Sb3Se4 in C2/m was studied in r2SCAN+rVV10, where its computed band-gap energy (incl. SOC) equals 0.00 eV.
metacinnabar (mercuric sulfide) was studied in r2SCAN+rVV10, where its computed band-gap energy (incl. SOC) equals 0.00 eV. In experiments on HgS (F-43m), the optical gap is 0.54 eV (film, absorption edge from transmission and reflection).